First-principles data

DFT-PBE gives α-GeTe [R3m] (-2% uniaxial strain along [1-100]) a computed band gap of 0.45 eV. In the lab, unstrained GeTe (R3m) shows an optical gap of 0.8 eV (crystalline, approximate absorption edge, probably Burstein-shifted above the true gap). DFT-PBEsol gives cubic BaSnO₃ (under 20 GPa) a Poisson's ratio (Hill average) of 0.275, a longitudinal speed of sound in a polycrystal of 7.228 km/s, a transverse speed of sound in a polycrystal of 4.025 km/s and an elastic Debye temperature of 571.9 K. As measured, BaSnO3 (Pm-3m) at ambient pressure has a Poisson's ratio of 0.22 (ceramic, 298 K, 95% dense, derived from measured E and G) and a Debye temperature of 522 K (polycrystal, 95% dense, from elastic constants, ultrasonic pulse-echo sound speeds). As measured, BaSnO3 (cubic perovskite, Pm-3m) at ambient pressure has a transverse speed of sound of 3333 m/s. As measured, BaSnO3 (cubic, Pm-3m) at ambient pressure has a longitudinal speed of sound of 6373 m/s (ceramic, about 95% dense, ultrasonic pulse-echo). r2SCAN+rVV10 gives MnCl3 [C2/c] a density of 3.16 g/cm³, an energy above competing phases of 71 meV/atom and a cohesive energy of 3.19 eV/atom. DFT-r2SCAN predicts that B2 IrAl has a resistivity at 300 K of a square wire 8 nm wide in r2SCAN of 40.0 μΩ cm and a thermal conductivity of the electrons at 300 K of 223 W/(m K).